Simulation summary

Rb₂ThSnS₄ (P2/m, #10) was studied in GGA-PBEsol, where its V/N equals 29 Å³/atom. Hf4PdC2 (Cmcm) was studied in r²SCAN, where its V/N equals 16 Å³/atom. Within r²SCAN+U, Zn₂Fe(PO₄)₂ (P1̄, #2) is found to have a V/N of 12 Å³/atom. AgCdAsS₄ (I4̄, #82) was studied in GGA-PBEsol, where its V/N equals 24 Å³/atom. Within r²SCAN, SrMgPd2Ga (I-4m2) is found to have a V/N of 21 Å³/atom. Cu2MnHfS4 (Pc) was studied in r²SCAN+rVV10, where its V/N equals 18 Å³/atom. Within r²SCAN+rVV10, Ba₃TaP₄ (Pnma, #62) is found to have a V/N of 29 Å³/atom. Within BLYP, Pb₄Ga₄GeS₁₂ (P4̄2₁c, #114) is found to have a V/N of 28 Å³/atom. In experiments on it, the volume is 23.43 Å³/atom (293 K, diffraction). Within PET-OMat-S+D3(BJ) (machine-learned potential), chalcopyrite zinc tin arsenide (I4̄2d, #122) (-2.4% uniaxial strain along [001]) is found to have a V/N of 25 Å³/atom. Experimentally, unstrained ZnSnAs2 (I-42d) has a volume of 25.04 Å³/atom (diffraction). Within r²SCAN+rVV10, Mn₃NP (Cmcm, #63) (spins alternating (100) planes) is found to have a V/N of 12 Å³/atom. Within r²SCAN+rVV10, Rb₂LiIrCl₆ (P3̄m1, #164) is found to have a V/N of 24 Å³/atom. SnGe2Si5 (P-42m) (-1% uniaxial strain along [001]) was studied in GGA-PBEsol, where its V/N equals 22 Å³/atom.